Computed values

When C15 ZrMo₂ (Fd3̄m) (-1.2% isotropic strain within the (001) plane) is calculated with PBEsol, the phonon-induced electrical resistivity parallel to the basal plane at 300 K is 12.89 μΩ cm, the c-axis resistivity due to electron-phonon scattering at 300 K is 12.23 μΩ cm, the EPC constant λ is 0.294 and the electronic mean free path ℓ at 300 K is 9.529 nm. When Y₅Si₃ (P6₃/mcm) is calculated with r2SCAN, the E_form is -0.78 eV/atom. We ran PBEsol on cubic KCaF₃ and found that its mean atomic volume is 17.2 Å3/atom. When BiScTe₃ (C2/m) is calculated with derived from perturbation theory for the dielectric response (r2SCAN), the maximum principal refractive index n_max is 4.06 and the ⟨Z*⟩(Bi) is 4.79 e. When AlAg (P3m1) is calculated with PBEsol, the mass per unit volume is 6.855 g cm⁻³, the mean nearest-neighbour (NN) spacing is 2.720 Å, the length of lattice vector a is 2.926 Å, the c is 8.811 Å and the average of the 12 shortest interatomic distances from the Ag site is 2.866 Å. We ran r2SCAN on Cs₆LaSc(AsO₄)₄ (C2/m) and found that its mass per unit volume is 4.82 g cm⁻³ and its cohesion energy is 4.64 eV/atom. When YAlN₂ (R3̄m) is calculated with PBE, the calculated bandgap energy is 0.71 eV. When vacancy-ordered double perovskite Rb₂TeCl₆ (Fm3̄m) is calculated with r2SCAN+rVV10, the net magnetization is 0.00 μB per atom. As measured, BaWO4 (tetragonal, I41/a) has a density of 6.4 g/cm³. We ran r2SCAN on BaWO₄ (Cmcm) and found that its mass per unit volume is 5.54 g cm⁻³, its energy relative to competing phases is 57 meV/atom and its cohesion energy is 6.38 eV/atom. When TiCrB₄ (Immm) is calculated with r2SCAN, the mass per unit volume is 4.85 g cm⁻³, the energy relative to competing phases is 23 meV/atom, the cohesion energy is 6.20 eV/atom and the DOS at the Fermi level is 0.19 per eV per atom. Experiment gives Mg0.5Zn0.5O (alloy, P63mc) a band gap of 4.5 eV (film). When ordered Mg₀.₅Zn₀.₅O (P6̄m2) (-1% isotropic strain within the (0001) plane) is calculated with HSE06@PBE, the calculated bandgap energy is 3.10 eV. When fluorite-type GeO₂ is calculated with LDA (remark: doubtful), the N(E) within ~0.2 eV of EF is 0.028 states/eV per atom. We ran r2SCAN on a BaMg₂Pt₂(103) slab (I4/mmm) and found that its E_vac − EF is 3.11 eV. We ran r2SCAN on ZrTa₂Os₂Ir (Cmmm) and found that its mass per unit volume is 17.19 g cm⁻³, its energy relative to competing phases is 164 meV/atom, its cohesion energy is 7.93 eV/atom and its DOS at the Fermi level is 0.84 per eV per atom. When Li₃Sb (Fm3̄m) (+1.6% (001) biaxial strain, out-of-plane dimension fixed) is calculated with LDA, the directional harmonic mean hole mass ⟨1/mh*⟩⁻¹ is 0.279 m0, the strain energy per atom is 2.015 meV/atom and the mean in-plane stress σ∥ (positive = tensile) is 1.217 GPa. When beta-Tl₂TeO₃ is calculated with r2SCAN, the mass per unit volume is 7.56 g cm⁻³, the energy relative to competing phases is -21 meV/atom and the cohesion energy is 3.48 eV/atom. We ran r2SCAN on Sr2GaTaO6 (I4/m) and found that its calculated bandgap energy is 4.61 eV. We ran PBE on CrB-type CaSi (P = 8 GPa) and found that its N(E) within ~0.2 eV of EF is 0.443 states/eV per atom. We ran r2SCAN+rVV10 on Hg₅H₂ClF₂ (C2/m) and found that its net magnetization is 0.00 μB per atom. We ran r2SCAN+rVV10 on ScICl4 (C2/m) (remark: without LO-TO splitting) and found that its highest optical phonon frequency at Γ is 313 1/cm. When YScSe₃ (Fdd2) is calculated with r2SCAN+rVV10, the mean atomic volume is 26.1 Å3/atom. When Tc₂Ir₃Pt (Amm2) is calculated with r2SCAN, the reflectivity at 58.4 nm (TDDFT) is 34.7 %, the reflectivity at 30.4 nm (TDDFT) is 1.36 %, the absorption length at 58.4 nm (TDDFT) is 3.5 nm and the absorption length at 30.4 nm (TDDFT) is 13.6 nm. We ran r2SCAN+rVV10 on Pd₅GeTe₂ (I4/mmm) and found that its net magnetization is 0.00 μB per atom. In the lab, ScCl3 (R-3) shows a formation enthalpy of -225.44 kcal/mol, or -2.444 eV/atom (298 K, solution calorimetry). We ran r2SCAN+rVV10 on ScCl₃ (R3̄) and found that its E_form is -2.51 eV/atom. We ran PBEsol on SiGe₃N₄O₂ (P1) and found that its conduction-band effective mass is 0.38 m0. When ZrGa (I4₁/amd) is calculated with r2SCAN, the E_form is -0.72 eV/atom. We ran r2SCAN on BaBiF6 (R-3) and found that its r2SCAN high-frequency relative permittivity is 3.00. When YPaH6 (Pm-3) is calculated with r2SCAN, the mean atomic volume is 9.0 Å3/atom. We ran r2SCAN on Cs2RbHgF5 (Amm2) and found that its net magnetization is 0.00 μB per atom. We ran diffusion Monte Carlo on cohesion (with LDA's fixed nodes) on cubic Rb₃Sb (Fm3̄m) and found that its DMC cohesive energy is 1.76 eV/atom. We ran r2SCAN+U on MnCr2O8 (Pnnm) (element: Li) and found that its V_avg for Li intercalation is 4.36 V and its specific capacity Q at full Li insertion is 91 mAh/g. As measured, V2O5 (orthorhombic layered (Pmmn)) has an optical gap of 2.3 eV (single crystal, 300 K, transmission EELS). When β-V₂O₅ is calculated with HSE06, the calculated bandgap energy is 2.92 eV.